{"formula": "full-Heusler Rh2HfIn", "xc": "r²SCAN", "average net Bader charge per Rh atom [e]": -1.08, "average net Bader charge per Hf atom [e]": 1.73, "average net Bader charge per In atom [e]": 0.44}
{"formula": "C2HgN2O2", "sg": "#64", "case": "at 3 GPa", "xc": "GLLB-SC", "computed bandgap [eV]": 5.9, "experiment": "C2HgN2O2 (Cmce) at ambient pressure: optical gap 4.4 eV (optical measurement)"}
{"formula": "WNi4Pt4", "sg": "I4/mmm", "xc": "r²SCAN", "shear modulus [GPa]": 92.3, "Young's modulus [GPa]": 246, "Poisson's ratio ν": 0.33, "mass density [g/cm^3]": 16.5, "bulk modulus [GPa]": 247, "universal anisotropy": 0.44}
{"formula": "LiIn3Cl6", "sg": "#225", "xc": "r2SCAN + SOC", "valence-band spin-splitting energy [meV]": 0.00, "coefficient α of the SOC-induced valence-band spin splitting [eV Å]": 0.00, "conduction-band spin splitting Δc [meV]": 0.00, "SOC-induced spin-splitting parameter α (conduction band) [eV Å]": 0.00}
{"formula": "Ti2InSb3", "sg": "P-4m2", "xc": "r²SCAN", "centroid of the occupied Sb 5s PDOS (EF = 0) [eV]": -9.38, "5p orbital population per Sb atom (occupied states)": 3.5, "centroid of the occupied Sb 5p PDOS (EF = 0) [eV]": -3.02}
{"formula": "SrAg2Al5", "sg": "#71", "xc": "r²SCAN", "cell parameter a [Å]": 4.177, "lattice constant b [Å]": 7.500, "cell length c [Å]": 10.12}
{"formula": "Mn3Cr2Ge3O12 garnet", "xc": "r2SCAN+U and HSE06", "high-frequency relative permittivity": 3.91, "ionic dielectric constant": 9.66, "optical refractive index": 1.98, "optical birefringence": 0.000, "reflectivity below the band gap": 0.108, "electronic polarizability [Å³ per formula unit]": 25.7}
{"formula": "Sn0.73Hf0.27O2 glass", "xc": "r2SCAN with HSE06's shift", "remark": "a learned potential made the glass", "refractive index at a wavelength of 633 nm": 2.068}
{"formula": "Y3Ge5(010) with a BaAg5(10-10) overlayer", "xc": "r2SCAN+rVV10", "work of separation [J/m2]": 1.58, "smallest cross-interface atomic separation [Å]": 2.53, "contact potential difference Φ(BaAg5) − Φ(Y3Ge5) [eV]": 0.467}
{"formula": "Li4AlRh3O8", "sg": "#166", "xc": "r²SCAN", "in-plane (ab) hole effective mass [m_e]": 2.9, "c-axis hole mass mh,c [m_e]": 4.2}
{"formula": "zinc-blende InSb", "sg": "F-43m", "xc": "PET-OMAD-S (machine-learned potential)", "cell volume per atom [Å³ per atom]": 35, "experiment": "volume 34.12 Å³/atom (diffraction)"}
{"formula": "WNF", "sg": "#143", "xc": "r²SCAN", "mass density [g/cm^3]": 9.88, "formation energy with respect to competing phases [meV/atom]": 175, "cohesion energy [eV per atom]": 5.81, "DOS(EF) [per eV per atom]": 0.20}
{"formula": "EuIF", "sg": "#129", "xc": "HSE06", "computed bandgap [eV]": 3.4}
{"formula": "C14 FeBe2", "xc": "r²SCAN", "√⟨u_c²⟩ of Fe at 298 K [Å]": 0.054, "root-mean-square displacement of iron perpendicular to the c axis at 298 K [Å]": 0.056, "√⟨u_c²⟩ of Be at 298 K [Å]": 0.071, "root-mean-square displacement of beryllium perpendicular to the c axis at 298 K [Å]": 0.071}
{"formula": "delafossite AgInO2", "sg": "R-3m", "case": "O vacancy, in equilibrium with the phases into which the crystal would decompose", "xc": "r2SCAN with HSE06 band edges", "remark": "further charges may be stable", "defect formation energy ΔHD,q (q = 0, EF = EV) [eV]": 2.81}
{"formula": "Ag3Zn", "sg": "#12", "xc": "r²SCAN", "interband contribution to ε2 at 0.5 eV": 67, "interband contribution to ε2 at 0.75 eV": 35, "interband contribution to ε2 at 1 eV": 17, "interband contribution to ε2 at 1.25 eV": 8.1, "interband contribution to ε2 at 1.5 eV": 4.7, "interband contribution to ε2 at 2 eV": 2.5}
{"formula": "vanadium metal", "sg": "#194", "xc": "r²SCAN", "plasma frequency [eV]": 2.35, "rms Fermi velocity ⟨v_F²⟩^(1/2) [×10⁵ m/s]": 2.31, "ρ0λ product [×10⁻¹⁶ Ω m²]": 23.7, "minimum unscreened plasma frequency [eV]": 2.08, "plasma frequency along the direction where it is highest [eV]": 2.47, "product of bulk resistivity and mean free path (ρ0λ) along the optimal axis [×10⁻¹⁶ Ω m²]": 21.6, "experiment": "V (Im-3m): plasma energy 4.9 eV (295 K, Drude fit)"}
{"formula": "ScAgCuGa", "sg": "#216", "xc": "HSE06", "heat of formation [eV per atom]": -0.3}
{"formula": "Ga5N3PAs", "sg": "#44", "xc": "HSE06", "remark": "doubtful", "computed lowest direct bandgap [eV]": 0.389}
{"formula": "a-SiO2/largely crystalline HfO2 with a layer of (Ce,Lu)Ox, Ce:Lu = 75:25", "xc": "r²SCAN", "remark": "a learned potential made the glass", "ΔVt [V]": -0.427, "increase in stack thickness [Å]": 2.874, "E_form per cation w.r.t. crystalline oxide [eV]": 0.456}
{"formula": "CrMnPtGa", "sg": "#216", "xc": "r²SCAN", "3d orbital population per Cr atom (occupied states)": 5.1, "centroid of the occupied Cr 3d PDOS (EF = 0) [eV]": -2.37, "3d orbital population per Mn atom (occupied states)": 5.5, "centroid of the occupied Mn 3d PDOS (EF = 0) [eV]": -3.34, "5d orbital population per Pt atom (occupied states)": 9.0, "centroid of the occupied Pt 5d PDOS (EF = 0) [eV]": -4.24}
{"formula": "BN", "sg": "P63/mmc", "case": "Au migration by the interstitial mechanism, hexagonal, charge +1", "xc": "r²SCAN", "barrier to migration along the (0 0 1) plane [eV]": 0.24}
{"formula": "Bi2IrTe5", "sg": "P-3m1", "xc": "r2SCAN+rVV10", "mass density [g/cm^3]": 8.48, "formation energy with respect to competing phases [meV/atom]": 66, "cohesion energy [eV per atom]": 3.38, "DOS(EF) [per eV per atom]": 0.18}
{"formula": "Bi3SiO7", "sg": "#173", "xc": "r²SCAN", "electronic density of states N(EF) with SO coupling [per eV per atom]": 0.26}
{"formula": "ordered Sr0.2Ca0.8O", "sg": "#12", "case": "Cl_{O}, 2c (0, 0, 0.5)", "xc": "r2SCAN with HSE06 band edges", "remark": "further charges may be stable", "ε(+1/0) − Ev [eV]": 5.13, "Ec − ε(+1/0) [eV]": 0.03}
{"formula": "Cu6TaNbS8", "sg": "P-4m2", "case": "(100) surface, ending in half a plane of Cu2S2 over CuTaS2, Cu2S2 and CuNbS2, from the bulk band edges", "xc": "HSE06", "surface ionization potential [eV]": 5.5}
{"formula": "Zr2ON2", "sg": "P1", "xc": "r²SCAN", "remark": "signs depend on the cell's orientation", "second-order NLO tensor element d32 [pm/V]": 0.66, "second-order NLO tensor element d14 [pm/V]": 0.50, "second-order NLO tensor element d31 [pm/V]": 0.21, "second-order NLO tensor element d16 [pm/V]": 0.04}
{"formula": "SrNb2V2O11", "sg": "#8", "case": "O 1s level", "xc": "HSE06", "binding energy with respect to the top of the valence band [eV]": 526.46}
{"formula": "HfTiLi2", "sg": "P4mm", "case": "on the lattice of HfTiAg2", "xc": "PBEsol+SOC", "near-Fermi-level density of states (DOS, window half-width ≈ 0.2 eV) [states/eV per atom]": 0.873, "Fermi velocity averaged over the Fermi surface [10⁵ m/s]": 2.903}
{"formula": "La3Cd in contact with SiO2", "xc": "r2SCAN with HSE06 band edges", "remark": "a learned potential made the glass; doubtful", "p-SBH [eV]": 6.09}
{"formula": "Hf6PdSn2", "sg": "#189", "xc": "r²SCAN", "unscreened free-electron (Drude) plasma energy [eV]": 4.08, "smallest principal Drude plasma energy ħω_p [eV]": 1.94, "lowest-energy plasmon [eV]": 15.89, "plasmonic FOM (−Re ε/Im ε) at 633 nm": 0.05, "percentage of solar radiation absorbed by an opaque slab [%]": 44, "visible light transmittance of a 10 nm film [%]": 24}
{"formula": "ScMo", "sg": "#129", "xc": "r²SCAN", "bulk modulus [GPa]": 100}